First-principles data

compound; symmetry; system; method; remark; result; observed
CaPdCuP₂; I-4m2, no. 119; -; r2SCAN; metallic, and in good metals electrons carry most of the heat; "electron thermal conductivity ke at 300 K (WF law) 44 W m⁻¹ K⁻¹; K/μ 2.06; longitudinal elastic wave velocity (vl) 5.71 km s⁻¹; S-wave velocity VS 3.10 km s⁻¹; average acoustic velocity 3.46 km s⁻¹; T_Debye 409 K; minimum lattice thermal conductivity κ_min 1.0 W m⁻¹ K⁻¹"; -
CaLaPt₄Sn₂; P-6m2, no. 187; -; r2SCAN; -; "CIELAB lightness L* 73; a* coordinate in CIELAB color space 4; color parameter b* 7; metric chroma C*ab 8"; -
Pb₂CdSSe₂; Imm2, no. 44; -; WC; doubtful: the gap is so narrow that the bands may be inverted; hole effective mass (harmonic mean over directions) 0.257 m_e; -
ScGaO3; C2/m; -; r2SCAN, of the electrons alone, at long wavelengths; -; "n_max − n_min 0.088; index of refraction (n) 1.961"; -
ZnInGaO4; R3m; Si on Zn's site; DD-RSH-CAM; further charges may be stable; "(1+/2+) charge transition level above the VBM 4.36 eV; (1+/2+) charge transition level below the CBM 0.11 eV; (0/1+) charge transition level above the VBM 4.44 eV; (0/1+) charge transition level below the CBM 0.03 eV"; -
Mn3TiS6; R3; at 600 K; r2SCAN; -; "wavenumber below which modes carry 50% of the heat in a polycrystal with 100 nm grains 68 cm^-1; wavenumber below which modes carry 90% of the heat in a polycrystal with 100 nm grains 151 cm^-1"; -
CoPdNi₂N; P4/mmm, no. 123; -; r2SCAN; -; lowest optical phonon frequency at Γ (imaginary shown as negative) 137.5 cm^-1; -
ZrTi2S; Cmcm; -; PET-OMat-S (machine-learned potential); -; lowest optical phonon frequency at Γ (imaginary shown as negative) 121.6 cm^-1; -
Sc₂TaMn; Imm2, no. 44; -; r2SCAN+rVV10; -; formation enthalpy 0.12 eV per atom; -
CH₆BF₄N₃; R3m, no. 160; -; HSE06+D3; -; calculated energy gap 7.45 eV; optical gap 6.42 eV (UV transmission cut-off edge)
Ta₅Nb₄Pd₂; C2/m, no. 12; -; r2SCAN; -; "reflectance at 450 nm 57 %; reflectance at 550 nm 62 %; reflectance at 633 nm 65 %; reflectance at 650 nm 65 %"; -
Pt₃Ga₂Ge; P2₁/m, no. 11; -; r2SCAN; -; "Vzz(Ge) 9.62 ×10²¹ V/m²; EFG asymmetry (Ge) 0.45; Ge quadrupolar coupling constant CQ (absolute value) 45.6 MHz; maximum germanium nuclear quadrupole resonance (NQR) frequency 7.47 MHz"; -